Simulation summary

Th3P4 (I-43d)
functional: r2SCAN
calculated lowest direct bandgap: 0.62 eV
calculated band gap with SOC: 0.43 eV
experiment: band gap 0.44 eV (experimental value quoted from Schoenes et al.)

BaPtPuO6 (P-31c)
functional: r2SCAN
calculated lowest direct bandgap: 0.80 eV
calculated band gap with SOC: 0.68 eV

Cs3SrAg2(SCN)7 (I-42m)
functional: HSE06
calculated lowest direct bandgap: 4.52 eV
calculated band gap with SOC: 4.51 eV

Tl2SnCl2F2 (I4/mmm, tetragonal)
functional: r²SCAN+rVV10
calculated lowest direct bandgap: 2.12 eV
calculated band gap with SOC: 1.55 eV

Rb2HgZr3O8 (R3m, rhombohedral)
functional: HSE06
calculated lowest direct bandgap: 3.94 eV
calculated band gap with SOC: 3.84 eV
calculated direct gap E_g,dir with spin-orbit coupling included: 3.86 eV

Rb2UO2F4 (C2/m, monoclinic)
functional: HSE06
calculated lowest direct bandgap: 5.06 eV
calculated band gap with SOC: 4.67 eV
calculated direct gap E_g,dir with spin-orbit coupling included: 4.72 eV

NaAsTe2 (C2/c, monoclinic)
functional: HSE06
calculated lowest direct bandgap: 1.18 eV
calculated band gap with SOC: 1.01 eV

C32H32CuN2O10 (P-1, triclinic)
functional: HSE06
calculated lowest direct bandgap: 3.00 eV

GaAsS3 (Cmc21, orthorhombic)
functional: HSE06
calculated lowest direct bandgap: 2.19 eV

CsNaFeBr4 (P-1, triclinic)
functional: r²SCAN+U+rVV10
calculated lowest direct bandgap: 2.90 eV

NiVO4 (C2/m)
functional: HSE06
calculated lowest direct bandgap: 1.71 eV

Hg2AsBr (Pmma, orthorhombic)
functional: HSE06
calculated lowest direct bandgap: 1.09 eV
calculated band gap with SOC: 1.16 eV
calculated direct gap E_g,dir with spin-orbit coupling included: 1.16 eV